DFT results

At the r2SCANh level, calcite-type VBO3 shows a net moment of 0.4 μB/atom. When VBO3 (R-3c) is measured, the saturation moment per atom is 0.362 μB (single crystal, static magnetisation). At the rVV10 level, NpH2 in Fm-3m, cubic (remark: not the ground state) shows a net moment of 1.3 μB/atom.